Simulation summary

We ran HSE on the (100) tetragonal Ca2Al(SO4)2ClF2·4H2O surface (space group I4/m) (outermost layer O, subsurface O2H2, from the bulk band edges) and found that its surface electron affinity is 1.29 eV.
We ran r²SCAN+rVV10 on the (0001) rhombohedral ZrS2 surface (space group R-3m) (outermost layer S, subsurface Zr, S and S, from the bulk band edges) and found that its surface electron affinity is 5.47 eV.
We ran HSE on the (102) surface of BaCuTeF (space group P4/nmm) (ending in CuF over BaTe, from the bulk band edges) and found that its surface electron affinity is 2.18 eV.
When the (001) orthorhombic BaUO4 surface (space group Pbcm) (outermost layer BaO, subsurface O, from the bulk band edges) is calculated with r²SCAN, the surface electron affinity is 1.94 eV.
When the (10-11) rhombohedral Cs2KVF6 surface (space group R-3m) (outermost layer half a layer of K, subsurface Cs, from the bulk band edges) is calculated with HSE, the surface electron affinity is 0.15 eV.
We ran GGA-PBEsol on the (010) orthorhombic K2AuCoO4 surface (space group Amm2) (slab thickness = 4.4 Å) and found that its surface electron affinity is 2.45 eV.
We ran HSE on the (010) monoclinic CaO2 surface (space group C2/c) (slab thickness = 5.3 Å) and found that its surface electron affinity is 1.15 eV.
We ran HSE on the (31-1) monoclinic ThTi2O6 surface (space group C2/c) (outermost layer 2 O, subsurface O, from the bulk band edges) and found that its surface electron affinity is 2.94 eV.
We ran r²SCAN+rVV10 on the (012) triclinic C4H8Li2O8 surface (space group P-1) (outermost layer CHO2, subsurface LiC2H3O, from the bulk band edges) and found that its surface electron affinity is 2.15 eV.
When the (010) orthorhombic Rb2TeSe2 surface (space group Cmc2_1) (outermost layer Rb, subsurface Rb and 2 Se, from the bulk band edges) is calculated with HSE, the surface electron affinity is 2.05 eV.
We ran r²SCAN on the (010) orthorhombic MgAl2S4 surface (space group Pnma) (outermost layer half a layer of AlS2, subsurface MgAlS2, from the bulk band edges) and found that its surface electron affinity is 3.79 eV.
We ran r²SCAN+rVV10 on the (010) surface of Sr2HfS4 (space group Pbam) (ending in S over Hf, from the bulk band edges) and found that its surface electron affinity is 4.39 eV.
When the (011) surface of Na2ZrGe2O7 (space group P-1) (ending in O over Zr, from the bulk band edges) is calculated with r²SCAN, the surface electron affinity is 1.57 eV.
When the (0001) trigonal Ba2InRuO6 surface (space group P-3m1) (outermost layer half a layer of In, subsurface 3 O, from the bulk band edges) is calculated with r²SCAN, the surface electron affinity is 3.47 eV.
When the (010) orthorhombic Ga2SnO4 surface (space group Ama2) (outermost layer half a layer of O, subsurface Sn, from the bulk band edges) is calculated with HSE, the surface electron affinity is 3.39 eV.
When GaSe (phase not stated) is measured, the surface electron affinity is 3.35 eV. When the (0001) 2H beta-GaSe surface (outermost layer Se, subsurface Ga, from the bulk band edges) is calculated with r²SCAN+rVV10, the surface electron affinity is 3.84 eV.
Experimentally, ZnTe (cubic, F-43m) has a surface electron affinity of 3.5 eV. When the (110) cubic ZnTe surface (space group F-43m) (slab thickness = 17.1 Å) is calculated with optB86b-vdW, the surface electron affinity is 3.81 eV.
We ran HSE on the (101) surface of stannite Cu2CdGeSe4 (space group I-42m) (ending in half a plane of Cd over Se, from the bulk band edges) and found that its surface electron affinity is 4.54 eV.
We ran HSE on the (001) monoclinic SrP7 surface (space group P2_1/c) (outermost layer P, subsurface Sr, from the bulk band edges) and found that its surface electron affinity is 3.07 eV.
We ran HSE on the (110) orthorhombic La(CN2)F surface (space group Cmcm) (outermost layer F, subsurface La, from the bulk band edges) and found that its surface electron affinity is 2.18 eV.
We ran r²SCAN on the (001) tetragonal Ti2Pt2GaSb surface (space group I-42d) (outermost layer Ti2GaSb, subsurface 2 Pt, from the bulk band edges) and found that its surface electron affinity is 3.53 eV.
We ran HSE on the (010) surface of BaCaCrF7 (space group P2/c) (ending in half a plane of F over 2 F, from the bulk band edges) and found that its surface electron affinity is 2.65 eV.
When the (010) surface of CaH2P2O7 (space group C2/c) (ending in 2 H over 2 O and 2 O, from the bulk band edges) is calculated with r²SCAN, the surface electron affinity is 1.91 eV.
When the (11-20) surface of CsNO3 (space group P31) (ending in O (out of 3 O) over O, CsN (out of Cs3N3O2), half a plane of O and 2 O, from the bulk band edges) is calculated with HSE, the surface electron affinity is 1.65 eV.
When an ultrathin sheet of orthorhombic ordered MoS0.5Se1.5 (space group Pmc2_1) (layer count 1) is calculated with TASK (remark: doubtful), the surface electron affinity is 3.91 eV.
We ran HSE on the (110) surface of CuGaSeS (space group I212121) (ending in CuGaS2 over CuGaSe2, from the bulk band edges) and found that its surface electron affinity is 4.10 eV.
As measured, Nb2O5 (phase not stated) has a surface electron affinity of 4.25 eV (from conduction band minimum versus vacuum). When the (010) R-Nb2O5 surface (slab thickness = 7.6 Å) is calculated with r²SCAN+D3(BJ), the surface electron affinity is 3.74 eV.
We ran r²SCAN on the (110) tetragonal MnAlSi surface (space group I4mm) (outermost layer MnAlSi, subsurface MnAlSi, from the bulk band edges) and found that its surface electron affinity is 3.51 eV.
When the (101) tetragonal Cu2InGaS4 surface (space group I-4) (outermost layer Cu, subsurface S and Cu, from the bulk band edges) is calculated with r²SCAN, the surface electron affinity is 4.50 eV.
Measurements on NaBr (Fm-3m) find a surface electron affinity of 0.4 eV (experimental parameter quoted from the review by Poole et al.). We ran HSE on the (110) surface of rock-salt NaBr (space group Fm-3m) (ending in NaBr over NaBr, from the bulk band edges) and found that its surface electron affinity is 1.60 eV.
When the (101) tetragonal KSn2Br5 surface (space group I4/mcm) (outermost layer half a layer of Br, subsurface Br and Sn, from the bulk band edges) is calculated with r²SCAN+rVV10, the surface electron affinity is 3.87 eV.
When the (10-3) monoclinic VS3 surface (space group P2_1/m) (outermost layer S (out of VS), subsurface S, S, V (out of VS) and VS, from the bulk band edges) is calculated with HSE, the surface electron affinity is 4.28 eV.